Within LDA, LaSc2In3Te6 in Cm is found to have an energy of mixing ΔE_mix (reference states: ScInTe2 and LaInTe2, both in space group R3m) of 14.29 meV per atom.
Within r2SCAN, LaScAl4 in F-43m, cubic (superlattice with a 1 + 1 repeat) is found to have a Debye temperature from elastic wave velocities of 407.9 K.
LiNb3O8 in Cm, monoclinic was studied in HSE06, where its calculated direct gap Eg^dir equals 3.88 eV and its calculated fundamental gap including spin–orbit effects equals 3.83 eV. Experiment gives LiNb3O8 (P21/c) a band gap of 3.76 eV (powder, diffuse reflectance).
Substitutional magnesium on the indium site in double perovskite Sr2InTaO6 was studied in r²SCAN with HSE06 band edges, where its number of unpaired electrons (q = +2) equals 1, its number of unpaired electrons (q = +1) equals 0.00, its number of unpaired electrons (q = 0) equals 1 and its number of unpaired electrons (q = -1) equals 0.00.